Computed values

silver gallium sulfide AgGaS2 in P3m1 / r²SCAN, harmonic / ratio of the lowest phonon gap's upper edge to its lower (1 if there is no gap) by r2SCAN 1.07 / zero-point energy by r2SCAN 32.3 meV per atom / vibrational entropy at 298 K by r2SCAN 148.0 J/(mol K) [lab value: AgGaS2 (I-42d): standard entropy 145.1 J/(mol K) (298 K, EMF)]
α-AlCaF5 / r2SCAN / vibrational entropy (50 K) 10.5 J/(mol K) / vibrational entropy (100 K) 37.1 J/(mol K) / vibrational entropy (200 K) 97.3 J/(mol K) / vibrational entropy (298 K) 147.7 J/(mol K) / vibrational entropy (600 K) 255.5 J/(mol K) / vibrational entropy (1000 K) 340.9 J/(mol K)
Ag4InSb in F-43m / r2SCAN / energy above hull 171 meV/atom / cohesive energy 2.65 eV/atom / states at Fermi level 0.32 per eV per atom / unenhanced Sommerfeld coefficient 4.50 mJ/(mol K²) / density 9.03 g/cm³ / formation energy with spin-orbit coupling 0.089 eV/atom
calcium tin selenide CaSn3Se4 in Pm-3m / PET-OMAD-S (machine-learned potential) / mean linear thermal expansion coefficient at 300 K 18.68 10⁻⁶/K / mean Grüneisen parameter at 300 K 1.905 / heat capacity at constant pressure at 300 K 201.28 J/(mol K) / entropy at 298.15 K 360.08 J/(mol K)
dysprosium copper sulfide DyCuS2 in Pnma / r2SCAN / vibrational entropy (50 K) 18.4 J/(mol K) / vibrational entropy (100 K) 50.4 J/(mol K) / vibrational entropy (200 K) 101.6 J/(mol K) / vibrational entropy (298 K) 137.6 J/(mol K) / vibrational entropy (600 K) 204.4 J/(mol K) / vibrational entropy (1000 K) 254.8 J/(mol K)
BaAg2SnGe in P4/nmm / r2SCAN / energy above hull 51 meV/atom / cohesive energy 3.34 eV/atom / states at Fermi level 0.44 per eV per atom / unenhanced Sommerfeld coefficient 5.20 mJ/(mol K²) / density 7.29 g/cm³ / formation energy with spin-orbit coupling -0.354 eV/atom
calcium cobalt germanide CaCoGe3 in Cmmm / r2SCAN / energy above hull 35 meV/atom / cohesive energy 4.03 eV/atom / states at Fermi level 0.48 per eV per atom / unenhanced Sommerfeld coefficient 5.70 mJ/(mol K²) / density 5.71 g/cm³
AlCuGeP4Si in I-4 / r²SCAN, harmonic, at constant volume / harmonic heat capacity at 298 K by r2SCAN 167.2 J/(mol K)
Ni-Pd-Ag-In compound NiPdAgIn in F-43m / r2SCAN / energy above hull 128 meV/atom / cohesive energy 3.66 eV/atom / states at Fermi level 0.48 per eV per atom / unenhanced Sommerfeld coefficient 4.56 mJ/(mol K²) / density 10.35 g/cm³
amorphous hafnium titanium oxide (Ti/(Hf+Ti) = 0.15) / r²SCAN+rVV10 (remark: a learned potential made the glass) / vibrational entropy at 300 K 2.38 k_B per atom / zero-point energy 68.9 meV/atom
YNi4B in P6/mmm / PBEsol+DMFT at 600 K with a fixed double counting / magnetic ions' share of the states at the poorer edge of the gap by DMFT, taken as 0 if there is no gap or a wide band sets it 0.00 % / electronic heat capacity coefficient by DMFT 6.24 mJ/(mol K²) [lab value: Sommerfeld coefficient 14.1 mJ/(mol K²) (at a low temperature, from the heat capacity)]
La-Ag-Sn compound LaAgSn in P63/mmc / r2SCAN / energy above hull 14 meV/atom / cohesive energy 4.06 eV/atom / states at Fermi level 0.17 per eV per atom / unenhanced Sommerfeld coefficient 1.20 mJ/(mol K²) / density 7.43 g/cm³ / formation energy with spin-orbit coupling -0.710 eV/atom